Calculated properties

[LDA] ordered Li₃As₀.₅P₀.₅ [P6̄m2, #187]: cell volume per atom = 15 Å³/atom
[PBEsol] intermetallic Zr₄Ti₄ZnAg₃ [I4mm, #107]: cell volume per atom = 18 Å³/atom
[r²SCAN+U] Eu₂ZnNiO₆ (europium zinc nickel oxide) [P2₁/c, #14]: cell volume per atom = 11 Å³/atom
[r²SCAN] RbKAgO(NO3) [Pca21], no spin: cell volume per atom = 18 Å³/atom
[vdW-DF3-opt2] calcite-type VBO₃ [R3̄c, #167]: cell volume per atom = 9 Å³/atom; vs experiment: volume 8.64 Å³/atom (diffraction)
[r²SCAN+rVV10] Rb₂AgGdCl₆ (rubidium silver gadolinium chloride) [Fm3̄m, #225]: cell volume per atom = 30 Å³/atom
[PBEsol] NdReGe [P4/nmm]: cell volume per atom = 20 Å³/atom
[r²SCAN] YTiNO2 [I212121]: cell volume per atom = 12 Å³/atom
[MACE-MPA-0 (machine-learned potential)] Sr2ZrNbO6 [Fm-3m]: cell volume per atom = 14 Å³/atom
[r²SCAN] intermetallic TaIrZn [Cmcm, #63]: cell volume per atom = 16 Å³/atom
[rVV10] Se1 Sn1 Te1 [P3̄m1, #164]: cell volume per atom = 29 Å³/atom
[GFN1-xTB (tight binding)] As3 In7 N1 P3 [R3m, #160]: cell volume per atom = 26 Å³/atom
[r²SCAN] intermetallic Ba₃Ni₄Ga₄ [I4̄3m, #217]: cell volume per atom = 21 Å³/atom
[HSE06] Hf3Ti2In [Cmmm]: cell volume per atom = 21 Å³/atom
[r²SCAN+U] Co3(AsO4)2 [P21/c]: cell volume per atom = 12 Å³/atom
[r²SCAN] SrPtTeO6 [P312]: cell volume per atom = 14 Å³/atom